NaAgAl2S2Te2 [C2]; PET-OMAD-S (machine-learned potential); polycrystalline shear modulus in the Voigt-Reuss-Hill approximation 15.62 GPa; Hill-averaged Young's modulus 40.92 GPa; Γ-point frequency of the computational cell's topmost phonon branch 418.2 cm-1; Poisson's ratio from the Hill-averaged bulk and shear moduli 0.310; speed of sound (longitudinal, polycrystalline) 3.723 km/s; aggregate shear-wave velocity V_S 1.953 km/s
Li5AuO4 [#12]; DFT (r2SCAN); formation energy from the elements -1.7 eV per atom
Ti4RhC2S [#187]; DFT (r2SCAN); 3p orbital population per S atom (occupied states) 4.6; S 3p-band center vs. E_F (occupied states) -5.19 eV
Na2In2GeSe6 [#9], on the r2SCAN+rVV10 structure; mBJ; calculated VBM–CBM gap 2.3 eV; vs experiment: band gap 2.47 eV (powder, UV-vis-NIR diffuse reflectance)
Ba3ZrF10 [#63], at 300 K; DFT (r2SCAN); 100 × F_cubic/F_harmonic at classical thermal displacements 18; 100 × τ_4ph⁻¹/τ_total⁻¹ for heat-carrying modes 20; coherence contribution to lattice thermal conductivity in percent 46
Hf2RhGa2 [#12]; DFT (r2SCAN); closest Rh–Ga contact distance 2.46 Å; closest Hf–Rh contact distance 2.78 Å; closest Hf–Ga contact distance 2.79 Å
YCuS2 [#10]; DFT (r2SCAN); closest Cu–S contact distance 2.31 Å; closest Y–S contact distance 2.72 Å
Ag(BF4)F [#85]; DFT (r2SCAN); ΔE_hull 0.0 meV per atom; cohesion energy 4.25 eV per atom; calculated density 4.01 g/cm3
a-Si0.66B0.25Zr0.09O1.434N0.294; DFT (r2SCAN) (remark: a learned potential made the glass); low-frequency dielectric constant 5.149
ZrW2Mo5 [#139], on the lattice of TaW2Mo5; DFT-LDA; D(E) averaged from about 0.2 eV below to about 0.2 eV above E_F 0.539 states/eV per atom
MnPoO3 [#61]; r²SCAN+U; calculated density 7.30 g/cm3; energy relative to the most stable decomposition products 92 meV per atom
CsTb(CO3)2 [#15]; DFT (r2SCAN); hole eff. mass (16° from [101]) 1.7 mₑ; hole effective mass along the b axis 4.7 mₑ; hole eff. mass (3° from [10−1]) 18 mₑ